According to DFT-r2SCAN, LiYCoN₂ (space group P2₁/c) has a volumetric mass density of 5.35 g/cm³, a decomposition energy (negative if stable) of 80 meV/atom and a crystal binding energy relative to isolated atoms of 4.87 eV atom⁻¹.
According to DFT-r2SCAN, V4SiSb2 (space group I4/mcm) has a ΔEf of -0.40 eV atom⁻¹.
According to r²SCAN+D3(BJ), a nanosheet of HfTiS₄ (space group P2/m) (1 monolayer) has a cleavage energy of 0.37 J/m^2.
According to HSE (33% exact exchange), a crystal of SnS with sodium doping of 10^18 per cm³, thermally annealed at 275 °C following 685 °C growth at anion share 1 under hydrogen at 10^−2.5 bar (remark: hydrogen from H2 or its compound with the anion, whichever gives it the lower chemical potential) has an acceptor level measured from the valence-band edge of 0.00140 eV.
At the DFT-PBEsol level, K₂CuBr₄ (space group P4/mmm) (remark: doubtful) shows a unit-cell parameter a of 7.305 Å.
At the DFT-PBEsol level, the (001) face of MoPt₂ (space group Immm) (film 16.5 angstroms in thickness) shows a density of states within about 0.2 eV of the Fermi energy of 0.754 states/eV per atom.
According to DFT-HSE06, ZnBe₄Se₅ (space group I-4m2) has a calculated Eg of 3.41 eV.
According to PBEsol+D3, AlN (space group Fm-3m) (+1% [111] uniaxial strain) has a volume of 8.3 Å³/atom. Experiment gives unstrained AlN (P63mc) a volume of 10.43 Å³/atom (diffraction).
According to DFT-HSE06, Sr2YVO6 (space group P21/c) has a calculated smallest valence-to-conduction band separation at the same k-point of 3.09 eV.
According to DFT-r2SCAN, CsWAsO₆ (space group P312) has a net magnetic moment μ of 0.00 μ_B/atom.
According to DFT-r2SCAN, Na₂CdO₂ (space group I4₁/acd) has a ΔEf of -0.97 eV atom⁻¹.
According to r²SCAN+U, 3R-CuFeO₂ has a volume of 11.4 Å³/atom. Experimentally, CuFeO2 (R-3m) has a volume of 11.41 Å³/atom (diffraction).
At the Boltzmann equation in PET-MAD, on a structure that the potential relaxed and DFT didn't level, YVO4 (space group I41/a) (temperature: 300) shows an orientationally averaged κph at room temperature from the BTE with MLIP force constants of 7.75 W m-1 K-1, a lattice thermal conductivity (LTC) along the highest-LTC direction, MLFF-based BTE, 300 K of 8.57 W m-1 K-1, a κL along the lowest-κ direction at room temperature (MLIP, BTE) of 6.10 W m-1 K-1, a κph anisotropy ratio (max/min, 300 K, MLFF + BTE) of 1.41, an isotropic average of κl at room temperature in the absence of isotopic disorder (MLFF-based Boltzmann transport calculation) of 7.75 W m-1 K-1 and a mean relative phonon linewidth at room temperature (BTE, machine-learning potential) of 1.5 %. Measurements on YVO4 (I41/amd) find a thermal conductivity of 8.9 W/(m K) (in the basal plane, 295 K, quasi-one-dimensional flash method).
According to DFT-r2SCAN, PbSO4 (space group Cmcm) has a calculated Eg of 4.88 eV.
According to DFT-r2SCAN, W₂Co₃Be (space group Cmcm) has a volumetric mass density of 13.02 g/cm³, a crystal binding energy relative to isolated atoms of 5.68 eV atom⁻¹ and a total density of states (TDOS) at EF of 0.861 per eV per atom.
At the DFT-HSE06 level, wurtzite-stannite Cu2CdGeS4 (space group Pmn21) shows a calculated smallest valence-to-conduction band separation at the same k-point of 1.67 eV. When Cu2CdGeS4 (Pmn21) is measured, the band gap is 2.0 eV (wurtz-stannite, 300 K, average or recommended value).
At the DFT-HSE06 level, CsLiCd₃Te₄ (space group Cm) shows a calculated smallest valence-to-conduction band separation at the same k-point of 1.86 eV.
According to rev-vdW-DF2, antiperovskite Sr3NSb (space group Pm-3m) (at 2 GPa) has a calculated Eg of 0.00 eV. Measurements on Sr3NSb (Pm-3m) at ambient pressure find a band gap of 1.15 eV (powder, diffuse reflectance).
According to r²SCAN+rVV10, Sr₅Cu₆ThO₁₂ (space group C2/m) has a volumetric mass density of 6.57 g/cm³, a decomposition energy (negative if stable) of 39 meV/atom, a crystal binding energy relative to isolated atoms of 5.28 eV atom⁻¹ and a total density of states (TDOS) at EF of 0.17 per eV per atom.
At the r²SCAN+rVV10 level, CdZnSi2Sb4 (space group I-4) shows an electron density-of-states effective mass of 0.33 m₀, a smallest principal value of the conduction-band effective mass tensor of 0.17 m₀, a maximum directional electron effective mass of 0.18 m₀, a splitting between the lowest and next conduction bands at the conduction band minimum of 0.34 eV, a m*_DOS,h of 0.45 m₀ and an effective hole mass mh* along the direction of smallest mass of 0.27 m₀.
According to PET-OMAD-S (machine-learned potential), CaB₆ (space group Pm-3m) has a frequency of the lowest Γ-point optical mode (negative values denote imaginary frequencies) of 110.7 cm^-1.
At the DFT-r2SCAN level, TbCo₂B₂ (space group I4/mmm) (remark: 4f moments left out) shows a net magnetic moment μ of 0.00 μ_B/atom.
At the HSE06@PBE level, GaAlO₃ (space group R3m) ((0001) plane strained biaxially by -0.5%) shows a calculated Eg of 3.66 eV. Experimentally, GaAlO3 (alloy, R-3c) has a band gap of 6.45 eV (film, XPS energy-loss onset).
According to r²SCAN+rVV10, Tl₄SrV₂O₈ (space group I4₁/a) has a volume of 18.7 Å³/atom.